SrZnAsO₅H in P2₁2₁2₁, no. 19 | r2SCAN | effective mass of electrons 0.41 mₑ
ordered SnSe₁.₅Te₀.₅ in P6̄m2, no. 187 | r2SCAN+rVV10 | volume per atom 26.1 Å3/atom
C-type Gd₂O₃ | PBEsol | volume per atom 15.4 Å3/atom [lab value: volume = 15.80 Å³/atom (293 K, diffraction)]
NaAlGe in P4/nmm | r2SCAN | interband contribution to ε_2 at 0.5 eV 1.9 | interband contribution to ε_2 at 0.75 eV 2.0 | interband contribution to ε_2 at 1 eV 1.1 | interband contribution to ε_2 at 1.25 eV 1.7 | interband contribution to ε_2 at 1.5 eV 1.8 | interband contribution to ε_2 at 2 eV 3.1
K3Cd2ZnF9 in P-3m1 | r2SCAN | distance between the nearest zinc and fluorine atoms 2.02 angstrom | distance between the nearest cadmium and fluorine atoms 2.19 angstrom | distance between the nearest potassium and fluorine atoms 3.01 angstrom
In2Al2As3Sb in Amm2 | r2SCAN | hole effective mass (harmonic mean over directions) 0.147 mₑ
RhPdAgO₄ in Imma, no. 74 | r2SCAN + SOC (remark: The undoped crystal's own electrons and holes change the coefficient by 10 μV/K or more up to 10¹⁸ per cm³ at 300 K, up to 10²⁰ at 600 K and up to 10²¹ at 900 K, and the second set's often at heavier doping and lower temperature too. Those values, of which some even have their sign reversed, hang on the gap, and on giving electrons and holes the same relaxation time. r2SCAN usually makes a gap too narrow. HSE06 gives these bands a gap of 1.21 eV) | intrinsic σ/τ along the a axis at 300 K 0.018 ×10¹⁸ per Ω m s | intrinsic σ/τ along the a axis at 600 K 0.70 ×10¹⁸ per Ω m s | intrinsic σ/τ along the a axis at 900 K 3.1 ×10¹⁸ per Ω m s | intrinsic σ/τ along b at 300 K 0.015 ×10¹⁸ per Ω m s | intrinsic σ/τ along b at 600 K 0.70 ×10¹⁸ per Ω m s | intrinsic σ/τ along b at 900 K 3.2 ×10¹⁸ per Ω m s
Au(100)/CaHBr(001) | r2SCAN+rVV10 with HSE06 band edges (remark: this method failed a lab check: a barrier's change between two metals on one substrate) | electron Schottky barrier 2.22 eV | hole Schottky barrier 2.93 eV
SnPtBa₂ in P2₁/m, no. 11 | r2SCAN (remark: elastically unstable) | C44 -3.0 GPa | C55 14.3 GPa | C66 -2.0 GPa | C15 -3.6 GPa | C25 -5.0 GPa | C35 -2.6 GPa
Pt₉Zr₂Ge in P4/mmm, no. 123 | r2SCAN | Ge 4p orbital occupancy per atom 2.6 | centroid of the occupied Ge 4p PDOS (E_F = 0) -5.39 eV
AgAt in F4̄3m, no. 216 | Boltzmann transport at a constant relaxation time (r2SCAN's bands fitted to HSE06's, with spin-orbit coupling) | thermoelectric power factor (PF) anisotropy ratio, best/worst axis, with electron doping optimized for the best axis (T = 300 K) 1.0 | ratio of the maximum p-type power factor along the best axis to the worst-axis power factor at the same carrier concentration and 300 K 1.0 | p-type N_v*K* at 300 K and a carrier density of 10²⁰ cm⁻³ 1.6
GaCuNi in Cm, no. 8 | r2SCAN | interband contribution to ε_2 at 0.5 eV 56 | interband contribution to ε_2 at 0.75 eV 25 | interband contribution to ε_2 at 1 eV 15 | interband contribution to ε_2 at 1.25 eV 10 | interband contribution to ε_2 at 1.5 eV 11 | interband contribution to ε_2 at 2 eV 9.9